Simulation summary

## tetragonal silver aluminum hydride (Ag₂AlH₅) [P4/mmm]
DFT-PBEsol results
lowest optical phonon frequency at Γ (imaginary shown as negative): -1240 1/cm

## orthorhombic copper scandium zirconium sulfide (CuScZrS₄) [Imma]
DFT-HSE06 results
theoretical band gap: 0.75 eV

## ScZr4TiGe4 [P4/m]
PET-OMat-S (machine-learned potential) results
lowest optical phonon frequency at Γ (imaginary shown as negative): 108.0 1/cm

## tetragonal intermetallic Ti₄AlBi₂ [I4/mcm]
DFT-r2SCAN results
remark: metallic, and in good metals electrons carry most of the heat
bulk-to-shear modulus ratio: 1.63
v_l: 4.53 km/s
shear wave velocity: 2.63 km/s
average sound velocity: 2.92 km/s
Debye temperature θ_D: 318 K
κ_ph,min: 0.73 W/(m K)

## rhombohedral intermetallic Ba₄Zn₃ [R3̄m]
DFT-r2SCAN results
remark: metallic, and in good metals electrons carry most of the heat
bulk-to-shear modulus ratio: 1.67
v_l: 2.63 km/s
shear wave velocity: 1.52 km/s
average sound velocity: 1.69 km/s
Debye temperature θ_D: 148 K
κ_ph,min: 0.27 W/(m K)

## tetragonal hafnium ruthenium copper silicide (HfRuCuSi₂) [I4̄m2]
DFT-PBEsol results
N(E) within ~0.2 eV of E_F: 0.650 states/eV per atom
Voigt–Reuss–Hill shear modulus: 70.19 GPa
Young's modulus (Voigt–Reuss–Hill average): 187.5 GPa
c11: 239.3 GPa
c12: 161.4 GPa
c13: 155.5 GPa

## C15H11Br2MnN3 [C2/c]
DFT-HSE06 results
theoretical band gap: 2.78 eV

## tetragonal calcium copper antimonide (CaCu₂Sb₂) [I4/mmm]
DFT-r2SCAN results
average QTAIM charge of Ca: 1.45 e
average QTAIM charge of Cu: -0.04 e
average QTAIM charge of Sb: -0.69 e

## tetragonal zirconium platinum germanide (Zr₂Pt₉Ge) [P4/mmm]
DFT-r2SCAN results
Fermi-level DOS projected onto Zr 4d orbitals (per eV per Zr atom): 0.027
Fermi-level DOS projected onto Pt 5d orbitals (per eV per Pt atom): 0.27
Fermi-level DOS projected onto Ge 4s orbitals (per eV per Ge atom): 0.006
Fermi-level DOS projected onto Ge 4p orbitals (per eV per Ge atom): 0.16

## monoclinic K₂ScSbTe₃S [Pm], uniaxially strained by -2.4% along [001]
r2SCAN+D3(BJ)-ATM results
ε_∞ (isotropic average): 8.406
n_∞ (orientational average): 2.899

## tetragonal intermetallic TaRuAu [I4mm]
PBEsol+DMFT results
largest lasting magnetic moment of any d shell in the paramagnetic regime: 0.115 Bohr magnetons
largest instantaneous d-electron local moment: 1.488 Bohr magnetons
mass enhancement m*/m: 1.129

## monoclinic intermetallic Cu₆Sn₅ [C2/c]
DFT-r2SCAN results
phonon free energy at 50 K: 22 meV/atom
phonon free energy at 100 K: 17 meV/atom
phonon free energy at 200 K: -8 meV/atom
phonon free energy at 298 K: -44 meV/atom
phonon free energy at 600 K: -198 meV/atom
phonon free energy at 1000 K: -463 meV/atom

## tetragonal Sr₄Sb₂N [I4/mmm], (100) facet, film thickness 7.5 Å
HISS results
remark: doubtful: it includes the strain energy of another functional's geometry
surface formation energy: 0.64 J/m2

## orthorhombic MgSiAsP [I2₁2₁2₁]
SOGGA results
remark: doubtful: it includes the strain energy of another functional's geometry
ΔH_f: -0.30 eV atom⁻¹

## HfS3 [P21/m], +3% uniaxial strain along [010]
HSE06+D3 results
remark: without LO-TO splitting
highest optical phonon frequency at Γ: 555 1/cm
measured: unstrained HfS3 (monoclinic P2_1/m, P21/m): highest zone-centre phonon 524 cm⁻¹ (single crystal, 300 K, Raman)

## Rb2TeO3 [P321], -0.75% biaxial strain in the (0001) plane
DFT-HSE06 results
a: 6.516 Å
unit-cell edge length c: 7.629 Å
ρ: 4.102 g/cm3
avg. NN distance r_NN: 2.209 Å
shortest Rb–neighbor distance in the first coordination shell: 2.845 Å
first-shell Rb bond distance (max.): 3.234 Å

## Au2TaF3 [Pm]
DFT-r2SCAN results
total magnetic moment per atom: 0.01 μB/atom

## orthorhombic intermetallic ZrTa₂Mo [Immm]
DFT-r2SCAN results
average QTAIM charge of Zr: 1.13 e
average QTAIM charge of Ta: -0.10 e
average QTAIM charge of Mo: -0.94 e

## rhombohedral sodium dysprosium erbium selenide (Na₄DyEr₃Se₈) [R3̄m]
r2SCAN+rVV10 results
energy above the hull (EAH): 0.0 meV/atom
ρ: 5.84 g/cm3

## monoclinic cesium rubidium uranium selenide (Cs₂RbUSe₄) [P2/m]
r2SCAN+rVV10 results
electron effective mass m_n* (density of states): 10 m_e
conduction band effective density of states N_c at 300 K: 8.3e+20 cm⁻³
energy offset of the next same-spin conduction band: 0.00 eV
effective mass of a hole (m*_h): 1.1 m_e
valence-band density-of-states effective mass: 1.1 m_e
valence band effective density of states N_v at 300 K: 2.8e+19 cm⁻³

## BaSrCaBr6 [P-31c]
r2SCAN+rVV10 results
principal EFG component V_zz at the Br site: -7.35 ×10²¹ V/m²
Br-site field-gradient asymmetry parameter: 0.59
magnitude of e²qQ/h at the Br site: 54.9 MHz
highest pure quadrupole resonance frequency of bromine: 29.0 MHz

## trigonal magnesium niobium oxide (Mg₃Nb₆O₁₁) [P3̄m1], electron transport
r2SCAN + SOC results
remark: The undoped crystal's own electrons and holes change the coefficient by 10 μV/K or more up to 10¹⁹ per cm³ at 600 K and up to 10²⁰ at 900 K, and the second set's often at heavier doping and lower temperature too. Those values hang on the gap, and on giving electrons and holes the same relaxation time. r2SCAN usually makes a gap too narrow. HSE06 gives these bands a gap of 1.20 eV
Seebeck coefficient S at T = 900 K and doping concentration 1e+18 cm⁻³: -53 uV/K
Seebeck coefficient S at T = 900 K and doping concentration 1e+19 cm⁻³: -100 uV/K
Seebeck coefficient S at T = 900 K and doping concentration 1e+20 cm⁻³: -277 uV/K
Seebeck coefficient S at T = 900 K and doping concentration 1e+21 cm⁻³: -146 uV/K

## orthorhombic barium niobium oxide (BaNb₂O₆) [Pbam], electron transport
HSE06 + SOC results
(PF/τ)_max (300 K): 8.6 ×10¹⁰ W/(m K² s)
(PF/τ)_max (600 K): 26 ×10¹⁰ W/(m K² s)
(PF/τ)_max (900 K): 43 ×10¹⁰ W/(m K² s)

## rhombohedral (CS₂)(S₁₂) [R3̄m]
r2SCAN+rVV10 results
principal EFG component V_zz at the C site: -3.53 ×10²¹ V/m²
C-site field-gradient asymmetry parameter: 0.00